PdGaSn (F-43m)
functional: r2SCAN
remark: without LO-TO splitting
highest optical phonon frequency at Γ: 164 cm⁻¹

chalcopyrite GeMgP2
functional: PBEsol
remark: without LO-TO splitting
highest optical phonon frequency at Γ: 381 cm⁻¹

BrH2I3Tl2 (Fmm2), biaxial ε∥ = -0.5%, (001) plane
functional: HSE06
remark: without LO-TO splitting
highest optical phonon frequency at Γ: 1549 cm⁻¹

CGe13 (I-4m2)
functional: PBEsol
remark: without LO-TO splitting
highest optical phonon frequency at Γ: 444 cm⁻¹

RhPdZnAl (P4mm)
functional: r2SCAN
remark: without LO-TO splitting
highest optical phonon frequency at Γ: 333 cm⁻¹

elpasolite F6InKRb2
functional: r2SCAN
remark: has imaginary modes; without LO-TO splitting
highest optical phonon frequency at Γ: 524 cm⁻¹
experimental value: highest zone-centre phonon = 507 cm⁻¹ (Raman scattering)

HgZn3S2Te2 (R3m)
functional: PET-MAD-S 1.6 (machine-learned potential)
remark: without LO-TO splitting
highest optical phonon frequency at Γ: 320 cm⁻¹

ZrSe3 (zirconium selenide) (P21/m)
functional: r²SCAN+rVV10
remark: without LO-TO splitting
highest optical phonon frequency at Γ: 302 cm⁻¹
experimental value: highest zone-centre phonon = 302 cm⁻¹ (ZrSe3 type, Ag mode, Se-Se pair stretch, Raman)

Ag2Ga2S3Te (P3m1), pressurized to 1 GPa
functional: r²SCAN+D3(BJ)
remark: without LO-TO splitting
highest optical phonon frequency at Γ: 267 cm⁻¹

ZrNi4P2 (zirconium nickel phosphide) (P42/mnm)
functional: r2SCAN
remark: without LO-TO splitting
highest optical phonon frequency at Γ: 387 cm⁻¹

CuLuNO (P4/mmm)
functional: r2SCAN
remark: without LO-TO splitting
highest optical phonon frequency at Γ: 583 cm⁻¹

SrV4O9 (strontium vanadium oxide) (P4/n)
functional: r2SCAN
remark: without LO-TO splitting
highest optical phonon frequency at Γ: 1038 cm⁻¹